DFT results

## LuYOs6B4 in P6/mmm
DFT-r2SCAN results
B_0: 276 GPa

## Ti4FeRe3 in Im-3m
DFT-PBEsol results
B_0: 236 GPa

## antifluorite Na2O, 5 GPa
PET-OMAD-S (machine-learned potential) results
B_0: 68 GPa
experiment: Na2O (Fm-3m) at ambient pressure: bulk modulus 55.6 GPa (synchrotron powder X-ray diffraction in a diamond anvil cell)

## AgRbBr2 in Cmcm
r2SCAN+rVV10 results
B_0: 23 GPa

## ordered Zr0.5Hf0.5N in P-6m2
DFT-PBE results
B_0: 253 GPa

## TaCuSi2 in P4/nmm
DFT-r2SCAN results
B_0: 181 GPa

## IrInS in P21/c
DFT-r2SCAN results
B_0: 114 GPa

## AuCuPd2 in P3m1
DFT-PBEsol results
B_0: 187 GPa